Simulation summary

formula  space group  system  method  remark  total magnetic moment per atom [Bohr magnetons per atom]  lab value
orthorhombic Cs₂PtC₂H  Imm2, orthorhombic  -  r2SCAN  -  0.0  -
RhCoNiAl3  P4mm  (110) surface, 4.1 Å film  BEEF-vdW  -  0.0  -
orthorhombic NaU₂O₂Br₆  Immm, orthorhombic  -  r2SCAN+rVV10  -  0.0  -
CaVC  P-1  -  r2SCAN  -  0.0  -
orthorhombic HfNbB₃  Cmcm, orthorhombic  -  r2SCAN  -  0.0  -
monoclinic NaSrMnBr₅  C2/c, monoclinic  -  r2SCAN+U+rVV10  -  0.0  -
orthorhombic NdRhCu  Imma, orthorhombic  -  r2SCAN  4f moments left out  0.0  -
tetragonal MnFe₇N₂  I4/mmm, tetragonal  -  MS0  not the ground state  2.2  -
trigonal CaGaGeH  P3m1, trigonal  -  r2SCAN  -  0.0  -
orthorhombic V₂O₅ (vanadium pentoxide)  Pnma, orthorhombic  -  r2SCAN+U+rVV10  -  0.0  -
Ba2PuO2(PO4)2  C2/m  -  r2SCAN+U  -  0.1  -
orthorhombic ordered LaGe₀.₇₅Si₀.₂₅  Pmm2, orthorhombic  -  r2SCAN  -  0.0  -
GdIn3  Pm-3m  -  r2SCAN  -  0.0  -
NbRu2Fe  P4/mmm  -  optB86b-vdW+SOC  -  1.0  -
4H-germanium  -  -  r2SCAN  -  0.0  -
NiPd4Au6  C2/m  -  PBEsol  the magnetic order is undecided  0.0  -
orthorhombic CaV₂O₄  Fddd, orthorhombic  -  r2SCAN+U  -  0.0  -
orthorhombic Sn₃SbTe₂  Immm, orthorhombic  -  r2SCAN+rVV10  -  0.0  -
monoclinic MoTlOCl₄  C2, monoclinic  (100) biaxial strain, ε∥ = +1.5%, ε⊥ = 0  optB86b-vdW+U  -  0.1  -
FeCoSi  P3m1  +2% biaxial strain in the (11-20) plane  MGGAC  -  1.0  -
CrVF6  R-3  -  r2SCAN+U  -  0.6  -
Sr4TiCoO8  Cmmm  at 12 GPa  SOGGA11  -  0.1  -
orthorhombic CsCuNpSe₃  Cmcm, orthorhombic  -  r2SCAN+rVV10  -  0.0  -
D03 Fe₃Ge  -  +2% equibiaxial strain in (110)  r2SCAN+rVV10  -  1.8  unstrained Fe3Ge (Fm-3m): saturation moment per atom = 1.323 μB (saturation magnetisation)